We ran HSE06 on F$_{6}$InLiRb$_{2}$ [No. 225] and found that its calculated smallest valence-to-conduction band separation at the same k-point is 7.84 eV.

Experimentally, Ga3Ta (I4/mmm) has a volume of 16.05 Å³/atom (diffraction). When D022 Ga$_{3}$Ta is calculated with LDA, the atomic volume is 15.0 Å3/atom.

When H$_{3}$RhY [No. 221] is calculated with PBEsol, the formation energy is -0.66 eV per atom.

We ran LDA on MgPdBi [F-43m] and found that its wavenumber of the lowest-lying optical phonon at the Brillouin zone centre (negative if imaginary) is 138.9 cm⁻¹.

We ran r²SCAN+rVV10 on Br$_{2}$ClKMg [No. 63] and found that its minimum optical vibrational frequency is 60 cm⁻¹, its highest Γ-point phonon frequency including LO–TO splitting is 316 cm⁻¹ and its total width of the hyperbolic bands is 167 cm⁻¹.

When NaW2O6 [P4/mmm] is calculated with PBE, the atomic volume is 12.8 Å3/atom.

We ran r2SCAN on B2 YZn (under biaxial strain of +2% in the (001) plane, other dimensions fixed) and found that its average DOS within approximately ±0.2 eV of the Fermi level is 0.886 states/eV per atom, its mean magnitude of the group velocity on the Fermi surface is 3.938 10⁵ m/s, its intraband plasma frequency ω$_{p}$ (isotropic average) is 4.529 eV, its ħω_p,ab is 4.556 eV, its Drude plasma energy ħω_p along the c axis is 4.475 eV and its bulk resistivity × MFP, directional mean is 11.39 10⁻¹⁶ Ω m².

Experiment gives BaUO3 (perovskite) a formation enthalpy of -1690 kJ/mol, or -3.503 eV/atom (298 K). We ran r²SCAN+rVV10 on perovskite barium uranate(IV) [No. 62] and found that its formation energy is -3.44 eV per atom.

We ran r2SCAN on Br$_{2}$Cl$_{10}$Cr$_{3}$Cs$_{4}$ [No. 8] (remark: the magnetic order is undecided) and found that its magnetization M is 0.21 μB/atom.

We ran PBEsol+DMFT at 600 K with a fixed double counting on Ni$_{2}$SbZr [No. 194] and found that its magnetic-ion PDOS normalized to the total DOS at the poorer DMFT gap edge (0 when the gap is absent or determined by a wide band) is 0.0 %.

When cristobalite-type BPO4 [I-4] is calculated with PBEsol, the wavenumber of the lowest-lying optical phonon at the Brillouin zone centre (negative if imaginary) is 222.9 cm⁻¹, the lattice thermal conductivity at 300 K, averaged over x, y and z is 48.06 W/(m·K), the phonon thermal conductivity perpendicular to the c-axis at 300 K is 50.69 W/(m·K), the κ$_{L}$,c(300 K) is 42.80 W/(m·K) and the κ$_{l}$,avg (300 K, no isotope scattering) is 48.27 W/(m·K).

When CsHfNaSe$_{3}$ [No. 63] is calculated with r²SCAN+rVV10, the magnetization M is 0.00 μB/atom.

When Bi$_{4}$O$_{5}$Se [No. 13] is calculated with HSE06, the calculated band-gap energy is 1.48 eV.

When Cs$_{3}$FeKSe$_{3}$ [No. 159] is calculated with HSE06, the calculated band-gap energy is 3.01 eV.

We ran r²SCAN+rVV10 on Mo$_{3}$Nb$_{4}$Pd [No. 229] and found that its mean absorption cross section per unit volume of a small sphere in water at wavelengths from 700 to 1350 nm is 2.6 μm² per μm³ and its mean absorption cross section per unit volume of a small sphere in water at wavelengths from 400 to 700 nm is 10.1 μm² per μm³.

When Li3AsSe4 [I-42m] is calculated with r2SCAN, the static ε$_{r}$ is 7.6.

We ran r²SCAN+rVV10 on CuNa$_{5}$O$_{2}$Se [No. 123] and found that its crystallographic density D$_{x}$ is 2.84 g/cc, its formation energy ΔE$_{cp}$ relative to the most competing phases is -23 meV atom⁻¹ and its E$_{coh}$ per atom is 3.30 eV per atom.

We ran PBE on Rh3PtGaSi3 [R3] and found that its crystallographic density D$_{x}$ is 9.92 g/cc, its formation energy ΔE$_{cp}$ relative to the most competing phases is 62 meV atom⁻¹, its E$_{coh}$ per atom is 5.58 eV per atom and its density of states at the Fermi energy is 0.15 per eV per atom.

When wurtzite AlN [P63mc] (-0.5% biaxial strain in the (10-10) plane) is calculated with PW91, the conduction-band effective mass is 0.30 m₀.

We ran Stillinger-Weber (force field) on a free-standing 2D crystal of molybdenum(IV) selenide (remark: without LO-TO splitting) and found that its maximum zone-center phonon frequency (no LO-TO splitting) is 403 cm⁻¹.

We ran G₀W₀@r²SCAN, before the exciton on tribarium silicate [No. 140] and found that its calculated E$_{g}$ (G0W0, no excitonic correction) is 5.73 eV.

We ran PBEsol on B$_{2}$MgNi$_{3}$ [No. 180] and found that its magnetization M is 0.00 μB/atom.

We ran r2SCAN on La4As3Te [R-3m] and found that its formation energy is -1.88 eV per atom.

In the lab, unstrained CdTe (zincblende, F-43m) shows a band gap of 1.4 eV. We ran HSE06 on zinc-blende cadmium(II) telluride [No. 216] (+2.4% axial strain in the [111] direction) and found that its calculated min. direct gap is 1.187 eV.

We ran r²SCAN+rVV10 on CsMn$_{2}$SSb [No. 63] and found that its crystallographic density D$_{x}$ is 4.67 g/cc and its E$_{coh}$ per atom is 3.56 eV per atom.

We ran r2SCAN on GeMo$_{3}$Si$_{5}$ [No. 107] and found that its incompressibility is 211 GPa.

When GaTeI [R3m] is calculated with r2SCAN, the calculated smallest direct bandgap minus fundamental bandgap of an isolated layer is 0.00 eV, the single-layer E$_{vac}$ − E$_{VBM}$ (E$_{vac}$ − E$_{F}$ for a metal) is 5.49 eV, the vacuum level offset ΔE$_{vac}$ between the two sides of an isolated layer is 0.66 eV, the calculated band gap shift of the free-standing single layer relative to the bulk is 0.17 eV and the net sheet magnetisation of a free-standing layer is 0 μB per nm².

When CsAg2In2Sn2 [R-3m] is calculated with r2SCAN, the formation energy is -0.09 eV per atom.

When CuF$_{6}$Ni [No. 2] is calculated with r²SCAN+U, the crystallographic density D$_{x}$ is 4.50 g/cc and the formation energy ΔE$_{cp}$ relative to the most competing phases is 18 meV atom⁻¹.

We ran HSE06 on lithium trifluoroberyllate [No. 114] and found that its calculated smallest valence-to-conduction band separation at the same k-point is 9.98 eV.

When N$_{4}$Si$_{2}$W [No. 194] is calculated with r²SCAN, averaged at 300 K, the average hole effective mass is 1.02 m₀.

When ordered Sn$_{0.3}$Ge$_{0.3}$Si$_{0.4}$ [No. 44] (under biaxial strain of +0.75% in the (001) plane) is calculated with PBE, the average DOS within approximately ±0.2 eV of the Fermi level is 0.081 states/eV per atom, the elastic strain energy is 0.823 meV atom⁻¹ and the mean in-plane stress σ$_{∥}$ (positive = tensile) is 0.764 GPa.